Calculated properties

monoclinic N2STe2Y4 (C2/m, no. 12), temperature: 600 K
functional: r2SCAN
frequency below which heat is carried in 100 nm grains (50%): 69 cm-1
frequency below which heat is carried in 100 nm grains (90%): 219 cm-1

Ga0.9375Al0.0625Sb/aluminum antimonide heterostructure grown on GaSb(001)
functional: HSE06 with spin–orbit coupling
electron barrier from the first layer into the second: 0.398 eV
hole barrier from the first layer into the second: 0.418 eV
calculated first layer's gap: 0.640 eV
calculated second layer's gap: 1.456 eV

tetragonal CFe2 (I4/mcm, no. 140)
functional: HSE06
net moment: 1.95 μB per atom
experiment: CFe2 (ε): saturation moment per atom 1.15 μB

orthorhombic Pt2Ti3V3 (Pmm2, no. 25)
functional: r2SCAN
states at the Fermi level per eV per atom of its element (Ti 3d): 0.57
states at the Fermi level per eV per atom of its element (V 3d): 0.61
states at the Fermi level per eV per atom of its element (Pt 5d): 0.15

orthorhombic AgSeSrTe2Y (Cmcm, no. 63), temperature: 300 K
functional: r²SCAN+rVV10
frequency below which heat is carried in 100 nm grains (50%): 41 cm-1
frequency below which heat is carried in 100 nm grains (90%): 110 cm-1

trigonal Be2H8NaRb3 (P-3m1, no. 164)
functional: r2SCAN
mean Bader charge (Rb): 0.81 e
mean Bader charge (Na): 0.84 e
mean Bader charge (Be): 1.62 e
mean Bader charge (H): -0.81 e

hexagonal AlC3Ti4 (P6_3/mmc, no. 194)
functional: r2SCAN
volume: 12.1 Å³ per atom

AsOF (P21)
functional: r²SCAN+rVV10 and r²SCAN
strongest infrared line: 614 cm-1
strongest infrared line's intensity: 566 km/mol
total infrared intensity: 1397 km/mol
highest polar longitudinal frequency: 846 cm-1

BSiPN4 (R3)
functional: AM05
remark: doubtful: it includes the strain energy of another functional's geometry
energy of formation: -0.86 eV per atom

amorphous La0.8Be0.2O1.02N0.25 on monolayer WS2
functional: dielectric-dependent PBE0
remark: a learned potential made the glass; this method failed its lab check
calculated insulator gap: 3.523 eV

RbNaS (P4/nmm), +1% uniaxial strain along [001]
functional: r2SCAN
volume: 27.8 Å³ per atom
experiment: unstrained RbNaS (P4/nmm): volume 27.78 Å³/atom (diffraction)

CoO (P42/mmc)
functional: r²SCAN+U
energy of formation: -1.14 eV per atom
experiment: CoO (cubic, Fm-3m): formation enthalpy -239.3 kJ/mol (298 K)

monoclinic Br5CdCsSr (C2/c, no. 15)
functional: r²SCAN+rVV10
energy of formation: -1.77 eV per atom

Zr4Rh3Au (Imm2)
functional: r2SCAN
unscreened plasma energy of free electrons: 3.74 eV
least unscreened plasma energy over polarisations: 3.08 eV
lowest plasmon: 12.51 eV
sunlight absorbed by an opaque piece: 43 %
daylight through a 10 nm film: 23 %
width of hyperbolic range: 0.00 eV

cubic BiLa3N (Pm-3m, no. 221)
functional: r²SCAN+rVV10
net moment: 0.00 μB per atom

monoclinic AuRhTe4 (C2/m, no. 12)
functional: r²SCAN+rVV10
plasma frequency: 3.88 eV
rms Fermi velocity: 6.69 ×10⁵ m/s
resistivity times mean free path: 23.9 ×10⁻¹⁶ Ω m²
lowest plasma frequency: 2.20 eV
highest plasma frequency: 4.62 eV
resistivity times mean free path along best axis: 17.3 ×10⁻¹⁶ Ω m²

orthorhombic Ni3Pt2 (Immm, no. 71)
functional: r2SCAN
remark: doubtful: it includes the strain energy of another functional's geometry
energy of formation: -0.11 eV per atom

monoclinic Ag5Pt3 (C2/m, no. 12)
functional: r2SCAN
mean Bader basin volume (Pt): 17.0 Å³
mean Bader basin volume (Ag): 16.0 Å³

tetragonal AgTi2 (I4/mmm, no. 139), uniaxial strain ∥ [100]: +1.5%
functional: r2SCAN
volume: 17.2 Å³ per atom

tetragonal Bi2CaLa2 (P4/mbm, no. 127)
functional: r²SCAN+rVV10
states at the Fermi level per eV per atom of its element (Ca 3d): 0.19
states at the Fermi level per eV per atom of its element (La 5d): 0.42
states at the Fermi level per eV per atom of its element (La 4f): 0.044
states at the Fermi level per eV per atom of its element (Bi 6s): 0.003
states at the Fermi level per eV per atom of its element (Bi 6p): 0.045

cubic Ba2GaO6Sb (Fm-3m, no. 225)
functional: r2SCAN
density: 7.123 g/cm³
mean distance to the nearest neighbour: 2.176 Å
lattice constant a: 8.063 Å
mean distance from the Ga site to its 6 nearest neighbours: 2.027 Å

BiSnSbO6 (P-31c), Sb on Sn's site, in the growth that favours it most
functional: r²SCAN with HSE06 band edges
formation energy with Fermi level in mid gap: -0.49 eV

tetragonal AgAlAu2(1 1 0) surface (P4/mmm, no. 123), thickness t = 6.6 Å
functional: PBEsol
surface energy: 1.03 J/m²

orthorhombic Ga3Pd4Y2 (Cmce, no. 64)
functional: r2SCAN
states at the Fermi level: 0.49 per eV per atom